Simulation summary

Calculations on AlB2-type AgB₂ with PBEsol yield a ρ of 6.95 g/cc and a density of states at the Fermi level of 0.30 per eV per atom. Calculations on Cs2Pt [P63/mmc] with r2SCAN yield a ρ of 6.71 g/cc and a crystal binding energy relative to isolated atoms of 2.43 eV/atom. Calculations on ScCuSi [P6̄2m] with r2SCAN yield a ρ of 4.90 g/cc, an energy relative to competing phases of -47 meV atom⁻¹, a crystal binding energy relative to isolated atoms of 4.89 eV/atom and a density of states at the Fermi level of 0.16 per eV per atom. When it is measured, the density is 4.85 g/cm³ (Fe2P type, X-ray density, X-ray powder diffraction). Calculations on NaSbSe₂ [C2/c] with r2SCAN+rVV10 yield a ρ of 4.76 g/cc, an energy relative to competing phases of -55 meV atom⁻¹ and a crystal binding energy relative to isolated atoms of 3.08 eV/atom. In experiments on NaSbSe2 (β, NaCl type, high-temperature modification, Fm-3m), the density is 4.73 g/cm³ (X-ray density). Calculations on layered perovskite Sr₂Nb₂O₇ [Cmc2₁] with r2SCAN yield a ρ of 5.15 g/cc, an energy relative to competing phases of -9 meV atom⁻¹ and a crystal binding energy relative to isolated atoms of 6.50 eV/atom. In the lab, it shows a density of 5.206 g/cm³ (from XRD lattice parameters). With r2SCAN, we obtain for Sn3O(PO4)F [P3] a ρ of 4.76 g/cc, an energy relative to competing phases of 140 meV atom⁻¹ and a crystal binding energy relative to isolated atoms of 4.63 eV/atom. Calculations on Cu3Au-type NbIr₃ with PBEsol yield a ρ of 19.00 g/cc, an average nearest-neighbour interatomic distance of 2.745 Å, a cell parameter a of 3.882 Å and a mean Nb-site bond distance (CN = 12) of 2.745 Å. In experiments on NbIr3 (Pm-3m), the density is 18.8 g/cm³ (L12) and a = 3.89 Å (diffraction). Calculations on Rb₂ZrF₆ [P3̄m1] with r2SCAN+rVV10 yield a ρ of 4.18 g/cc, an energy relative to competing phases of 15 meV atom⁻¹ and a crystal binding energy relative to isolated atoms of 5.15 eV/atom. Calculations on TiV₂Re [Fm3̄m] with r2SCAN yield a ρ of 9.76 g/cc, an energy relative to competing phases of 43 meV atom⁻¹, a crystal binding energy relative to isolated atoms of 5.64 eV/atom and a density of states at the Fermi level of 1.05 per eV per atom. With rev-vdW-DF2, we obtain for Se₂S [C2] a ρ of 4.29 g/cc and an energy relative to competing phases of 29 meV atom⁻¹. Calculations on B₄O₅S [P1] with r2SCAN+rVV10 yield a ρ of 2.03 g/cc, an energy relative to competing phases of 78 meV atom⁻¹ and a crystal binding energy relative to isolated atoms of 6.41 eV/atom. Calculations on AgMgCl₃ [R3̄] with vdW-DF3-opt2 yield a ρ of 3.62 g/cc and an energy relative to competing phases of 15 meV atom⁻¹. Calculations on Tl₃MoO₃F₃ [R3] with r2SCAN yield a ρ of 7.35 g/cc, an energy relative to competing phases of -7 meV atom⁻¹ and a crystal binding energy relative to isolated atoms of 4.31 eV/atom. Calculations on SrTa₂Cl₁₂ [I4̄2d] with r2SCAN+rVV10 yield a ρ of 3.08 g/cc, an energy relative to competing phases of 40 meV atom⁻¹ and a crystal binding energy relative to isolated atoms of 4.16 eV/atom. With r2SCAN+rVV10, we obtain for PdTl [P6/mmm] a ρ of 12.15 g/cc, an energy relative to competing phases of -3 meV atom⁻¹, a crystal binding energy relative to isolated atoms of 3.64 eV/atom and a density of states at the Fermi level of 0.46 per eV per atom. With r2SCAN, we obtain for NdNi₂Si₂ [I4/mmm] a ρ of 6.76 g/cc and a density of states at the Fermi level of 0.607 per eV per atom.